[r2SCAN+D3(BJ)-ATM] α-AuO2F6, pressure: 2 GPa: volume = 12.1 Å³/atom [expt.: AuO2F6 (P-1) at ambient pressure: volume 13.06 Å³/atom (diffraction)]
[PBEsol] tetragonal LaNiCuSi2 (P4/nmm, tetragonal): volume = 16.1 Å³/atom
[r2SCAN] triclinic La2O3 (P1, triclinic), spin-unpolarized: volume = 17.9 Å³/atom [expt.: La2O3 (Ia-3): volume 18.62 Å³/atom (diffraction)]
[r2SCAN] tetragonal BaSrCu2O4 (P4/mmm, tetragonal): volume = 14.1 Å³/atom
[r2SCAN] LaNb2O6Cl (Pnma): volume = 15.1 Å³/atom
[MS-PBEl] orthorhombic YGa2AlN4 (Pmm2, orthorhombic): volume = 12.7 Å³/atom
[PET-OMAD-S (machine-learned potential)] trigonal HfTi2Ir9 (P-3m1, trigonal): volume = 14.4 Å³/atom
[HSE06] monoclinic Na2HgBr3Cl (Cm, monoclinic): volume = 32.6 Å³/atom
[r2SCAN] orthorhombic Mn2Cu5Ni5 (Pmc21, orthorhombic), periodic 2/2 multilayer: volume = 11.5 Å³/atom
[r2SCAN] monoclinic HfAgAu4 (C2/m, monoclinic): volume = 18.0 Å³/atom
[r2SCAN] orthorhombic Y4AgGa3 (Imma, orthorhombic): volume = 24.2 Å³/atom
[r2SCAN] rhombohedral Sc4Hf3NbN8 (R-3m, rhombohedral): volume = 11.3 Å³/atom
[r2SCAN+rVV10] rhombohedral ZnInNS (R3m, rhombohedral): volume = 17.2 Å³/atom
[PET-OMat-S (machine-learned potential)] TiCoCuAl (Pmm2): volume = 13.3 Å³/atom
[PBEsol] Heusler Co2MnGa: volume = 11.2 Å³/atom
[r2SCAN] trigonal K2GaO2F (P-3m1, trigonal): volume = 13.4 Å³/atom